Calculated properties

With r2SCAN+SOC, we obtain for rhombohedral WPd4 (R-3m, #166) a mean atomic volume of 15.1 Å³/atom. Calculations on tetragonal Rh6CuNiAl4 (I4/mmm, #139) (+1.2% biaxial strain parallel to (001)) with PBEsol yield a mean atomic volume of 13.0 Å³/atom. Calculations on tetragonal Ag3Au2Zn (P4/mmm, #123) with r2SCAN yield a mean atomic volume of 17.0 Å³/atom. With LAK, we obtain for cubic TiTa2Mo (Fm-3m, #225) a mean atomic volume of 17.8 Å³/atom. Calculations on cubic silver trifluoride (Im-3, #204) with r2SCAN yield a mean atomic volume of 15.8 Å³/atom. Calculations on triclinic Bi2O3(SeO4) (P1, #1) with r2SCAN yield a mean atomic volume of 14.6 Å³/atom. With r2SCAN, we obtain for orthorhombic SrCaAl (Pnma, #62) a mean atomic volume of 35.0 Å³/atom. With r2SCAN, we obtain for orthorhombic FeRu4Ir3 (Pmn21, #31) a mean atomic volume of 13.6 Å³/atom. Calculations on orthorhombic MnCoNi6 (Pmm2, #25) (+1.5% uniaxial deformation along [001]) with PBEsol yield a mean atomic volume of 10.7 Å³/atom. With PBEsol, we obtain for tetragonal Ta4Ag (I4/m, #87) a mean atomic volume of 17.6 Å³/atom. With rVV10, we obtain for triclinic arsenic monoxide (P-1, #2) a mean atomic volume of 15.9 Å³/atom. With r2SCAN, we obtain for triclinic Rb4In2S5 (P-1, #2) a mean atomic volume of 32.2 Å³/atom. With r2SCAN+rVV10, we obtain for rhombohedral CrSiO4(TeO3) (R3, #146) a mean atomic volume of 15.9 Å³/atom. With r2SCAN, we obtain for orthorhombic Ti2Rh3Pd3 (Pmmm, #47) a mean atomic volume of 14.3 Å³/atom. Calculations on monoclinic Mg3TiSe5 (P21/m, #11) with r2SCAN+rVV10 yield a mean atomic volume of 21.4 Å³/atom. With r2SCAN+rVV10, we obtain for cubic Sc4Sn3 (I-43d, #220) a mean atomic volume of 23.6 Å³/atom. Calculations on K14Cd9Tl21 (P-62m) with r2SCAN yield a mean atomic volume of 34.1 Å³/atom. Calculations on NbMoRh6 (P-6m2) with r2SCAN yield a mean atomic volume of 14.2 Å³/atom. As measured, unstrained C6H6 (P21/c) has a volume of 8.58 Å³/atom (296 K, diffraction). With r2SCAN+D3(BJ)-ATM, we obtain for monoclinic benzene (C6H6) (-3% biaxial strain parallel to (001)) a mean atomic volume of 9.0 Å³/atom. In the lab, Bi2O2Se (I4/mmm) shows a volume of 18.49 Å³/atom (diffraction). Calculations on tetragonal bismuth oxyselenide (I4/mmm, #139) with r2SCAN+rVV10 yield a mean atomic volume of 18.3 Å³/atom. Calculations on IrWO4 (I41md) (-0.8% uniaxial strain along [100]) with PBEsol yield a mean atomic volume of 11.0 Å³/atom. Calculations on orthorhombic La4PSbAs2 (Cmmm, #65) (-0.75% biaxial strain parallel to (001)) with r2SCAN yield a mean atomic volume of 30.3 Å³/atom. With PBEsol, we obtain for Mg2HgZnTe4 (Pmm2) (-0.8% biaxial strain in the (100) plane) a mean atomic volume of 31.9 Å³/atom. With PBEsol, we obtain for monoclinic In5P2AsNSb (Cm, #8) a mean atomic volume of 25.0 Å³/atom. Experiment gives unstrained GdScO3 (Pnma) a volume of 12.47 Å³/atom (diffraction). With HSE06, we obtain for orthorhombic gadolinium scandate (+1% uniaxial deformation along [100]) a mean atomic volume of 12.5 Å³/atom. With SevenNet-0 (machine-learned potential), we obtain for tetragonal Rb2CaF2I2 (I4/mmm, #139) a mean atomic volume of 31.6 Å³/atom. In experiments on KV4O10 (Cmcm), the volume is 13.26 Å³/atom (diffraction). Calculations on orthorhombic KV4O10 (Cmcm, #63) with vdW-DF3-opt2 yield a mean atomic volume of 13.1 Å³/atom. Calculations on monoclinic Hg2Ni3TeO8 (C2/m, #12) with r2SCAN+U yield a mean atomic volume of 14.0 Å³/atom. In the lab, C28H22O2S4 (P21/c) at ambient pressure shows a volume of 10.96 Å³/atom (173 K, diffraction). Calculations on monoclinic C28H22O2S4 (P21/c, #14) (pressurized to 2 GPa) with HSE06+D3(BJ) yield a mean atomic volume of 9.4 Å³/atom. With r2SCAN+U, we obtain for CuCr2O6 (P-1) a mean atomic volume of 12.2 Å³/atom. Calculations on Li3Cr3SiO8 (R-3m) with r2SCAN+U yield a mean atomic volume of 9.1 Å³/atom. Calculations on a random solid solution of CuSc0.1Ga0.9O2 (R-3m, #166) with r2SCAN yield a mean atomic volume of 11.1 Å³/atom.